Computed values

compound, symmetry, system, theory, remark, result, experiment
ordered Mg₀.₂₅Zn₀.₇₅O, "Cm, No. 8", -, PBEsol, -, mean linear thermal expansion coefficient at 300 K 3.587 10⁻⁶/K; mean Grüneisen parameter at 300 K 0.544; heat capacity at constant pressure at 300 K 39.40 J/(mol K); entropy at 298.15 K 41.62 J/(mol K), -
B2 AlNi, -, -, PBEsol, -, mean linear thermal expansion coefficient at 300 K 11.70 10⁻⁶/K; mean Grüneisen parameter at 300 K 1.913; heat capacity at constant pressure at 300 K 45.86 J/(mol K); entropy at 298.15 K 51.16 J/(mol K), "linear thermal expansion coefficient 15.3 10⁻⁶/K (mean up to 1000 C), heat capacity 45.9 J/(mol K) (300 K), standard entropy 54.1 J/(mol K) (cubic, 298 K)"
rocksalt ScN, "Fm3̄m, No. 225", -, PBE, -, mean linear thermal expansion coefficient at 300 K 8.431 10⁻⁶/K; mean Grüneisen parameter at 300 K 1.831; heat capacity at constant pressure at 300 K 38.78 J/(mol K); entropy at 298.15 K 31.24 J/(mol K), "linear thermal expansion coefficient 8.4 10⁻⁶/K (face-centred cubic, 293 to 1343 K), heat capacity 37 J/(mol K), standard entropy 29.7 J/(mol K) (cubic, 298 K)"
geikielite (MgTiO3), R-3, -, PBEsol, -, mean linear thermal expansion coefficient at 300 K 8.052 10⁻⁶/K; mean Grüneisen parameter at 300 K 1.389; heat capacity at constant pressure at 300 K 92.90 J/(mol K); entropy at 298.15 K 75.10 J/(mol K), "linear thermal expansion coefficient 9.2 10⁻⁶/K (313 to 673 K, commercial dielectric ceramic grade), heat capacity 91.9 J/(mol K) (298 K), standard entropy 17.82 cal/(mol K) (geikielite, rhombohedral, 298 K)"
Ag, -, -, PBEsol, -, mean linear thermal expansion coefficient at 300 K 16.48 10⁻⁶/K; mean Grüneisen parameter at 300 K 2.449; heat capacity at constant pressure at 300 K 25.30 J/(mol K); entropy at 298.15 K 41.20 J/(mol K), "linear thermal expansion coefficient 19.7 10⁻⁶/K (fcc (A1), 273 to 373 K), Grüneisen parameter 2.4 (close-packed), heat capacity 25.5 J/(mol K) (fcc (A1), 298 K), standard entropy 42.55 J/(mol K) (native silver, 298 K)"
alpha-GeTe, R3m, at 4.5 GPa, PET-OMAD-S (machine-learned potential), doubtful, mean linear thermal expansion coefficient at 300 K 11.81 10⁻⁶/K; thermal expansion coefficient across the c axis at 300 K 12.63 10⁻⁶/K; thermal expansion coefficient along the c axis at 300 K 10.16 10⁻⁶/K; mean Grüneisen parameter at 300 K 1.586; heat capacity at constant pressure at 300 K 49.38 J/(mol K); entropy at 298.15 K 83.72 J/(mol K), "GeTe (R3m) at ambient pressure: linear thermal expansion coefficient 23 10⁻⁶/K (298 K), heat capacity 12.394 cal/(mol K) (298 K), standard entropy 89.2 J/(mol K) (298 K)"
rocksalt KF, -, -, PBE, -, mean linear thermal expansion coefficient at 300 K 35.83 10⁻⁶/K; mean Grüneisen parameter at 300 K 1.615; heat capacity at constant pressure at 300 K 49.96 J/(mol K); entropy at 298.15 K 68.96 J/(mol K), "linear thermal expansion coefficient 30 10⁻⁶/K, Grüneisen parameter 1.45 (298.15 K, thermodynamic), heat capacity 49 J/(mol K) (300 K), standard entropy 66.57 J/(mol K) (298 K)"
ZnO, F-43m, -, PBEsol, -, mean linear thermal expansion coefficient at 300 K 3.307 10⁻⁶/K; mean Grüneisen parameter at 300 K 0.512; heat capacity at constant pressure at 300 K 40.24 J/(mol K); entropy at 298.15 K 45.22 J/(mol K), "ZnO (P63mc): Grüneisen parameter 0.64 (298 K); ZnO (wurtzite, P63mc): heat capacity 40.2 J/(mol K) (298 K); ZnO (zincite, P63mc): linear thermal expansion coefficient 4 10⁻⁶/K, standard entropy 43.64 J/(mol K) (298 K)"
Ge, -, at 1.5 GPa, PET-OMAD-S (machine-learned potential), -, mean linear thermal expansion coefficient at 300 K 4.910 10⁻⁶/K; mean Grüneisen parameter at 300 K 0.610; heat capacity at constant pressure at 300 K 23.14 J/(mol K); entropy at 298.15 K 32.51 J/(mol K), "Ge (Fd-3m) at ambient pressure: Grüneisen parameter 0.72 (at normal volume (V/V0 = 1)), heat capacity 22.5 J/(mol K) (historical 1886 measurement); Ge (cubic, Fd-3m) at ambient pressure: standard entropy 31.09 J/(mol K) (298.15 K); Ge (diamond (A4), Fd-3m) at ambient pressure: linear thermal expansion coefficient 6 10⁻⁶/K (mean value)"
CaO, -, -, LDA, -, mean linear thermal expansion coefficient at 300 K 10.59 10⁻⁶/K; mean Grüneisen parameter at 300 K 1.552; heat capacity at constant pressure at 300 K 42.22 J/(mol K); entropy at 298.15 K 38.36 J/(mol K), "linear thermal expansion coefficient 12.9 10⁻⁶/K (NaCl type), Grüneisen parameter 1.19, heat capacity 42 J/(mol K) (single crystal, 298 K), standard entropy 9.5 cal/(mol K) (298 K, heat capacity measurements)"
L10 AgPd, -, -, PBEsol, -, mean linear thermal expansion coefficient at 300 K 12.71 10⁻⁶/K; mean Grüneisen parameter at 300 K 2.299; heat capacity at constant pressure at 300 K 49.96 J/(mol K); entropy at 298.15 K 74.98 J/(mol K), -
B1 CsF, -, -, PET-OMAD-S (machine-learned potential), -, mean linear thermal expansion coefficient at 300 K 36.71 10⁻⁶/K; mean Grüneisen parameter at 300 K 1.812; heat capacity at constant pressure at 300 K 51.54 J/(mol K); entropy at 298.15 K 93.94 J/(mol K), "linear thermal expansion coefficient 32 10⁻⁶/K (NaCl type), Grüneisen parameter 1.49 (298.15 K, thermodynamic), heat capacity 51.09 J/(mol K) (298 K), standard entropy 92.8 J/(mol K) (298.15 K, evaluated compilation)"
GaP, -, -, PET-OMAD-S (machine-learned potential), -, mean linear thermal expansion coefficient at 300 K 4.802 10⁻⁶/K; mean Grüneisen parameter at 300 K 0.625; heat capacity at constant pressure at 300 K 44.02 J/(mol K); entropy at 298.15 K 54.30 J/(mol K), "linear thermal expansion coefficient 4.7 10⁻⁶/K (298 K), Grüneisen parameter 0.76 (high-temperature value, thermal expansion), heat capacity 44.1 J/(mol K) (zincblende, 298.15 K), standard entropy 52.3 J/(mol K) (cubic, 298 K)"
AlB2-type TaB₂, "P6/mmm, No. 191", -, PET-OMAD-S (machine-learned potential), -, mean linear thermal expansion coefficient at 300 K 8.202 10⁻⁶/K; mean Grüneisen parameter at 300 K 2.134; heat capacity at constant pressure at 300 K 51.03 J/(mol K); entropy at 298.15 K 48.69 J/(mol K), "linear thermal expansion coefficient 8.2 10⁻⁶/K, heat capacity 48.12 J/(mol K) (AlB2 type), standard entropy 44.4 J/(mol K) (298 K)"
rock-salt HfC, Fm-3m, -, PBEsol, -, mean linear thermal expansion coefficient at 300 K 5.264 10⁻⁶/K; mean Grüneisen parameter at 300 K 1.574; heat capacity at constant pressure at 300 K 37.92 J/(mol K); entropy at 298.15 K 39.16 J/(mol K), "linear thermal expansion coefficient 6.3 10⁻⁶/K (polycrystal, 298 to 1273 K), heat capacity 38.1 J/(mol K) (298 K), standard entropy 9.85 cal/(mol K) (298 K)"
zincblende BP, -, at 10 GPa, PBE, -, mean linear thermal expansion coefficient at 300 K 2.235 10⁻⁶/K; mean Grüneisen parameter at 300 K 0.632; heat capacity at constant pressure at 300 K 28.24 J/(mol K); entropy at 298.15 K 18.948 J/(mol K), "BP (F-43m) at ambient pressure: linear thermal expansion coefficient 3.6 10⁻⁶/K (300 K); BP (cubic, F-43m) at ambient pressure: heat capacity 29.6 J/(mol K); BP (zincblende, F-43m) at ambient pressure: standard entropy 26.8 J/(mol K) (298.15 K)"